DFT results

Formula; Space group; System; Functional; Result; measured
rhombohedral Al4C3; R-3m; +1.6% uniaxial strain along [0001]; PET-MAD-S 1.6 (machine-learned potential); volume 11.7 Å³ per atom; unstrained Al4C3 (R-3m): volume = 11.42 Å³/atom (diffraction)
Pd3Te4; Pm-3m; -; DFT (PBEsol); "density 8.53 g/cm³; states at Fermi level 0.83 per eV per atom"; -